Computed values

## C6H6ClNO2 [P21/m]
r2SCAN+rVV10 results
E_form: -0.4 eV atom⁻¹

## Ti2Ta2N3 [I4/mmm]
PET-OMat-S (machine-learned potential) results
E_form: -1.4 eV atom⁻¹

## BiCs₂F₆ [Fm3̄m]
r2SCAN meta-GGA results
E_form: -2.6 eV atom⁻¹

## bismuth tellurium bromide [P3m1]
r2SCAN+D4 results
E_form: -0.6 eV atom⁻¹
experimental value: formation enthalpy = -127.2 kJ/mol (298 K, from decomposition vapour pressure data)

## Cl₄SeTe₃Zr₂ [Cm]
r2SCAN meta-GGA results
remark: doubtful: it includes the strain energy of another functional's geometry
E_form: -1.4 eV atom⁻¹

## AsGa₃Se₃ [R3m]
r2SCAN+rVV10 results
E_form: -0.6 eV atom⁻¹

## stannite Cu₂GeTe₄Zn
PET-OMat-S (machine-learned potential) results
E_form: -0.2 eV atom⁻¹

## ordered Ba₀.₂₅Ca₀.₇₅O [Cmmm]
mBEEF results
E_form: -3.0 eV atom⁻¹

## K2CdHgSb2 [P-6m2]
PET-MAD-S 1.6 (machine-learned potential) results
E_form: -0.5 eV atom⁻¹

## Bi₃Ga₂IrO₉ [P1̄]
HSE06+D3 results
E_form: -1.3 eV atom⁻¹

## Cl₆Mn₂Pb [P3̄1m]
HSE06 hybrid DFT results
E_form: -1.5 eV atom⁻¹

## BaSb₂Se₄Te₆ [C222₁], spin polarisation off
r2SCAN meta-GGA results
E_form: -0.3 eV atom⁻¹

## HfSn2PtS8 [C2/m]
PET-OMAD-S (machine-learned potential) results
E_form: -0.7 eV atom⁻¹

## BaMnSnF6 [P3]
r2SCAN+U results
E_form: -3.2 eV atom⁻¹

## Li3PdF6 [R-3]
r2SCAN meta-GGA results
E_form: -2.5 eV atom⁻¹

## Hg₄Li₁₁SbSn₄Te₂₀ [I4̄]
r2SCAN+rVV10 results
E_form: -0.6 eV atom⁻¹

## BaMg₅Sn₂ [Immm]
r2SCAN meta-GGA results
E_form: -0.3 eV atom⁻¹

## Hf₃Sb [I4̄]
DFT (PBEsol) results
E_form: -0.4 eV atom⁻¹

## sulfur(VI) fluoride [C2/m]
r2SCAN+rVV10 results
E_form: -2.0 eV atom⁻¹

## Ge₃LaY₃ [R3c]
HSEsol results
E_form: -1.0 eV atom⁻¹

## V2PtAuNi8 [P-4m2]
MACE-MPA-0 (machine-learned potential) results
E_form: -0.1 eV atom⁻¹

## Ag₂Rb₂Se₄Zr [C222]
r2SCAN+rVV10 results
E_form: -1.1 eV atom⁻¹

## BiLa₄Sb₂ [I4̄2d]
r2SCAN+rVV10 results
E_form: -1.3 eV atom⁻¹

## tetragonal bismuth(III) oxychloride
rev-vdW-DF2 results
E_form: -1.5 eV atom⁻¹
experimental value: formation enthalpy = -87.7 kcal/mol (298 K)